Computed values

Q: What does r²SCAN give for monoclinic Al<sub>3</sub>CuO<sub>5</sub> (P2<sub>1</sub>/m)?
A: The calculated band gap is 2.4 eV.

Q: What does r2SCAN+rVV10 give for Pnma MoO<sub>3</sub>(100) grown on I-42m Cu<sub>2</sub>WS<sub>4</sub>(001)?
A: The work of separation is 0.314 J/m², the shortest distance across is 3.25 Å and the interface dipole is 1.01 eV.

Task: estimate the r2SCAN+rVV10 result for P3<sub>1</sub>21 GeO<sub>2</sub>(10-11) grown on C2/m HgCdO<sub>2</sub>(11-1).
Answer: shortest distance across 1.79 Å

Q: What does r2SCAN with spin–orbit coupling give for electrons in the conduction band of monoclinic K<sub>2</sub>TeCl<sub>6</sub> (potassium hexachlorotellurate) (P2<sub>1</sub>/c)?
A: The Seebeck coefficient at 600 K (doping 1e+18 per cm³) is -679 μV/K, the Seebeck coefficient at 600 K (doping 1e+19 per cm³) is -481 μV/K, the Seebeck coefficient at 600 K (doping 1e+20 per cm³) is -287 μV/K and the Seebeck coefficient at 600 K (doping 1e+21 per cm³) is -105 μV/K.

Measurements on NiFe2Si (inverse Heusler, Hg2CuTi type, F-43m) find a saturation moment per atom of 1.025 μB (SQUID magnetometry).
Q: What does r²SCAN give for tetragonal NiFe<sub>2</sub>Si (P4/mmm)?
A: The net magnetic moment is 1.3 μB per atom.

Q: What does HSE06 give for orthorhombic YTeO (Cmce)?
A: The lowest optical phonon at the zone centre (negative if imaginary) is 50.30 cm⁻¹.

Q: What does r2SCAN+rVV10 give for I-42d ZnSnP<sub>2</sub>(100) grown on F-43m ZnSe(100), lattice match 2?
A: The work of separation is 1.95 J/m², the shortest distance across is 2.32 Å and the interface dipole is -1.46 eV.

Task: estimate the HSE06 result for the (100) face of orthorhombic BiInMg<sub>2</sub> (Pmmn) (slab thickness = 8.0 Å) (remark: doubtful: the k-mesh, or the interpolation on it, may be too coarse).
Answer: work function 3.6 eV

Q: What does Boltzmann equation in PET-MAD, on a structure that the potential relaxed and DFT didn't give for Ag2GeS3 (Cmc21) (temperature: 300)?
A: The mean width of the phonons, as a share of their frequency, at 300 K by the Boltzmann equation in a learned potential is 14.80 %.

Q: What does r2SCAN+rVV10 give for a (010)-oriented surface of C₁₀H₁₅CaNO₉P₂ (P1̄) (outermost layer H, subsurface O, 3 H, H₂O₂, H, C₂H and CaC₄HO₄)?
A: The surface energy is 0.3 J/m².

Q: What does optB86b-vdW give for hexagonal Al<sub>5</sub>CuRh<sub>4</sub> (P-6m2)?
A: The formation energy is -0.6 eV per atom.

In the lab, S (Fddd) at ambient pressure shows a volume of 25.76 Å³/atom (298 K, diffraction).
Task: estimate the LDA result for orthorhombic S (sulfur) (Cmme) (at p = 1 GPa).
Answer: volume 21 Å³ per atom